BeZnS2 in P-4m2; HSE03; theoretical smallest direct gap: 3.948 eV
cubic strontium fluoride, under 5 GPa; HSE06+D3(BJ); theoretical smallest direct gap: 9.586 eV
antiperovskite potassium auride oxide; PBE0@PBE; theoretical smallest direct gap: 2.662 eV
wurtzite beryllium oxide; GW (G0W0@PBE); theoretical smallest direct gap: 10.48 eV; vs experiment: band gap = 10.59 eV (ground-state structure, not zinc-blende; at Γ)
GeSi5 in I-4m2, -0.5% biaxial strain in the (110) plane; GW (G0W0@PBE); theoretical smallest direct gap: 1.049 eV
GeAl2HfO6 in P4/mmm; LAK; theoretical smallest direct gap: 2.924 eV
YAlN2 in P3m1; DFT-LDA; theoretical smallest direct gap: 2.545 eV
BiSbSe2Te in R3m; GW (G0W0@PBE); theoretical smallest direct gap: 0.574 eV; vs experiment: BiSbSe2Te (alloy, R-3m): band gap = 0.26 eV (5 K, onset of infrared transmittance)
NaLaHfTiO6 in F-43m; LAK; theoretical smallest direct gap: 3.123 eV
lithium niobite (LiNbO2), under biaxial strain of -0.75% in the (0001) plane; HSE06@PBE; theoretical smallest direct gap: 2.489 eV
rhombohedral germanium selenide in R3m; PW91; theoretical smallest direct gap: 0.488 eV; vs experiment: GeSe (Pnma): smallest direct gap = 1.15 eV (single crystal, room-temperature absorption)
sphalerite zinc selenide, under 1 GPa; GGA-PBE; theoretical smallest direct gap: 1.212 eV; vs experiment: ZnSe (zincblende, F-43m) at ambient pressure: band gap = 2.7 eV (298 K)